First-principles data

Ca2Pd2Au15 [R-3m] | r2SCAN meta-GGA | partial DOS of Ca 3d states at E<sub>F</sub> per eV and Ca atom 0.20 | partial DOS of Pd 4d states at E<sub>F</sub> per eV and Pd atom 0.28 | partial DOS of Au 5d states at E<sub>F</sub> per eV and Au atom 0.086
ordered BeGe<sub>0.5</sub>Si<sub>0.5</sub>As<sub>2</sub> [I-4], substitutional Ce impurity at the Ge site | r2SCAN with HSE06 band edges | acceptor ionization energy (0/−) 0.69 eV | trap depth E<sub>c</sub> − E<sub>t</sub> (0/−) 0.57 eV
Ba<sub>2</sub>O<sub>7</sub>Ta<sub>2</sub> [C2/m] | r2SCAN meta-GGA | shear modulus G 15.7 GPa | Young's modulus E 43.0 GPa | Poisson's coefficient ν 0.37 | density 5.52 g cm⁻³ | incompressibility K 52.6 GPa | universal anisotropy 4.3
BiIn<sub>2</sub>Se<sub>4</sub>Sn [P2/m] | r2SCAN+rVV10 | free-carrier plasma frequency 3.71 eV | rms band velocity at the Fermi level 6.45 ×10⁵ m/s | ρλ 23.9 ×10⁻¹⁶ Ω m² | plasma frequency along the direction where it is lowest 3.44 eV | maximum Drude plasma frequency 3.85 eV | ρλ product along the best axis 22.3 ×10⁻¹⁶ Ω m²
Bi<sub>2</sub>O<sub>7</sub>TaY [Imma] | r2SCAN shifted to the HSE06 gap with spin–orbit coupling | refractive index at 589 nm for light polarized along a 2.57 | RI at 589 nm (along b) 2.58 | n (E ∥ c, λ = 589 nm) 2.50
A15 SiW<sub>3</sub> [Pm-3n] | r2SCAN meta-GGA | electronic DOS at the Fermi energy 0.38 per eV per atom
monoclinic HfO2 [P21/c], interstitial Li | HSE06 hybrid DFT (remark: further charges may be stable) | trap level E<sub>t</sub> − E<sub>v</sub> (+/0) 5.40 eV | donor ionization energy (+/0) 0.31 eV
Ti3W(PO4)6 [R3], N on O's site, site 9b at 0.18 0.72 0.83, in the growth that favours it most | r2SCAN with HSE06 band edges | formation energy at the VBM for charge state +1 2.20 eV | formation energy at the VBM for charge state 0 3.92 eV | formation energy at the VBM for charge state -1 6.21 eV
NaPSr [P-62m] | r2SCAN+rVV10 and r2SCAN (remark: signs depend on the cell's orientation) | piezoelectric strain coefficient d<sub>11</sub> -2.3 pC/N
CaFe2O4-type O<sub>4</sub>SrY<sub>2</sub>, substitutional Zr impurity at the Y site, 4c position, (x, y, z) = (0.08, 0.25, 0.89), growth chemical potentials minimizing the defect's E<sub>form</sub> | r2SCAN with HSE06 band edges (remark: further charges may be stable) | formation energy ΔE<sub>f</sub> with the Fermi level at the center of the bandgap -1.41 eV
AgAsIn<sub>2</sub>Te<sub>2</sub> [I-4m2], mobile holes (h⁺) | HSE06 with spin–orbit coupling | thermopower S with 1e+18 carriers/cm³ at 300 K 353 uV/K | thermopower S with 1e+19 carriers/cm³ at 300 K 198 uV/K | thermopower S with 1e+20 carriers/cm³ at 300 K 100 uV/K | thermopower S with 1e+21 carriers/cm³ at 300 K 40 uV/K
YAB (Al<sub>3</sub>B<sub>4</sub>O<sub>12</sub>Y) [R32] | GW (G0W0 from r2SCAN) | calculated band-gap energy 8.91 eV; vs measured: optical gap = 7.29 eV (vacuum-ultraviolet transmission cutoff)
Fd-3m Si(110) on Pa-3 RuTe2(110) | r2SCAN+rVV10 | work of interfacial separation 1.91 J m⁻² | minimum distance across the interface d<sub>min</sub> 2.42 Å | interfacial dipole 0.594 eV
Ca<sub>2</sub>Ir<sub>2</sub>Sn<sub>3</sub> [C2/m] | r2SCAN meta-GGA | calculated E<sub>g</sub>^SOC 0.00 eV
Br<sub>3</sub>CsHg [Pm-3m] | r2SCAN+rVV10 | elastic stiffness C11 50.3 GPa | elastic stiffness C12 21.4 GPa | elastic stiffness C44 10.1 GPa
Ti3SnC2 MAX phase [P63/mmc] | HSE06 hybrid DFT | calculated band-gap energy 0.00 eV
B<sub>15</sub>K<sub>7</sub>O<sub>30</sub>SrY<sub>2</sub> [R32] | r2SCAN meta-GGA | formation energy relative to the convex hull 1 meV atom⁻¹ | cohesive energy E<sub>c</sub> 6.27 eV atom⁻¹ | density 2.56 g cm⁻³
(100) CrO<sub>5</sub>P surface [Pnma] | r2SCAN+rVV10 | specific surface energy 0.96 J m⁻²
Ruddlesden-Popper Ca<sub>3</sub>O<sub>7</sub>Ru<sub>2</sub> | r2SCAN meta-GGA | density 4.97 g cm⁻³ | E<sub>compound</sub> − E<sub>competing</sub> phases 8 meV atom⁻¹ | cohesive energy E<sub>c</sub> 5.49 eV atom⁻¹ | DOS(E<sub>F</sub>) 0.30 per eV per atom
C<sub>14</sub>H<sub>10</sub>N<sub>2</sub>OS [Pc] | r2SCAN+rVV10 | formation energy -0.04 eV atom⁻¹
CuErSn [P6<sub>3</sub>/mmc] | r2SCAN meta-GGA (remark: metallic, and in good metals electrons carry most of the heat) | K/G 1.68 | longitudinal speed of sound 4.06 km s⁻¹ | shear sound velocity 2.34 km s⁻¹ | mean sound speed 2.60 km s⁻¹ | T<sub>D</sub> 280 K | minimum lattice thermal conductivity 0.64 W/(m·K)
Cd<sub>2</sub>Sm [P6/mmm] | r2SCAN meta-GGA | local magnetic moment on Sm excluding 4f moments 0.12 Bohr magnetons
MgPd4Au [Cmmm] | r2SCAN meta-GGA | volume 15.5 Å³ per atom
IrSn<sub>2</sub> [Fm-3m] | vdW-DF-cx | volume 21.4 Å³ per atom; vs measured: volume = 21.22 Å³/atom (diffraction)